## Al3MoTi4 [P4/mmm, No. 123], on the lattice of Ti4MoRu3
PBEsol results
density of states within about 0.2 eV of the Fermi level: 0.874 states/eV per atom

## Zn9Rh2Ca3 [Immm, No. 71]
r2SCAN results
permittivity at 633 nm (ε1): -12
permittivity at 633 nm (ε2): 16

## 1T-titanium disulphide
LAK results
formation energy: -1.47 eV per atom
measured: formation enthalpy = -407 kJ/mol (powder, thermochemical tables of Kubaschewski et al.)

## BaAg10Zn2 [Fmmm]
r2SCAN results
quadrupole coupling size (Zn): 6.82 MHz
highest NQR line (Zn): 1.85 MHz

## RhLi2NaF6 [R3, No. 146]
r2SCAN shifted to the HSE06 gap results
onset of direct absorption at 1 per μm: 4.75 eV
theoretical onset above band gap: 0.04 eV
onset of direct absorption at 10 per μm: 7.85 eV
direct absorption at 589 nm: 0.00 per μm
efficiency of an ideal solar cell 0.5 μm thick by direct absorption: 0.0 %

## TiCoF6 [C2/m, No. 12]
r2SCAN+U results
mean Bader basin volume (Co): 9.1 Å³
mean Bader basin volume (Ti): 6.5 Å³
mean Bader basin volume (F): 15.0 Å³

## WV6Si [Pm-3, No. 200]
r2SCAN results
shear modulus: 83.9 GPa
Young's modulus: 222 GPa
Poisson ratio: 0.32
density: 7.98 g/cm³
hydrostatic bulk modulus: 210 GPa
universal anisotropy index: 0.00

## AlZn2Sc [P4/mmm, No. 123]
r2SCAN results
absorption of a small sphere in water (400 to 700 nm): 18 μm²/μm³
absorption of a small sphere in water (700 to 1350 nm): 6.0 μm²/μm³